Calculated properties

Experiment gives LiPN2 (I-42d) a volume of 9.31 Å³/atom (diffraction). We ran r2SCAN on LiPN2 (I-42d) and found that its volume is 9.3 Å³ per atom.
When Zn2SnSiBi4 (I-4) is calculated with PBEsol, the volume is 32.1 Å³ per atom.
We ran LDA on MnAl5 (P-62m) (+1.5% biaxial strain in the (0001) plane) and found that its volume is 14.0 Å³ per atom.
Measurements on SiO2 (P3121) find a volume of 12.58 Å³/atom (diffraction). When SiO2 (C2/m) is calculated with r2SCAN, the volume is 8.2 Å³ per atom.
We ran PET-MAD-S 1.6 (machine-learned potential) on RbReO4 (I41/a) (+2% isotropic strain within the (100) plane) and found that its volume is 18.8 Å³ per atom.
As measured, KRh2P2 (I4/mmm) has a volume of 19.59 Å³/atom (diffraction). When KRh2P2 (I4/mmm) is calculated with r2SCAN, the volume is 20.0 Å³ per atom.
When CsAgS4 (P212121) is calculated with r²SCAN+rVV10, the volume is 26.9 Å³ per atom.
When CaZnAuAl (Cmc21) is calculated with PBEsol, the volume is 19.3 Å³ per atom.
We ran r2SCAN on Sn3V4O16 (P-1) and found that its volume is 13.6 Å³ per atom.
As measured, Fe3(P2O7)2 (Pnma) has a volume of 13.26 Å³/atom (293 K, diffraction). We ran r²SCAN+U on Fe3(P2O7)2 (P21/c) and found that its volume is 11.7 Å³ per atom.
In the lab, Ba(OCN)I (Pnma) shows a volume of 23.53 Å³/atom (298 K, diffraction). We ran r2SCAN on Ba(OCN)I (Pnma) and found that its volume is 23.9 Å³ per atom.
We ran r2SCAN on ordered W1.5Mo1.5B2 (Amm2) and found that its volume is 11.4 Å³ per atom.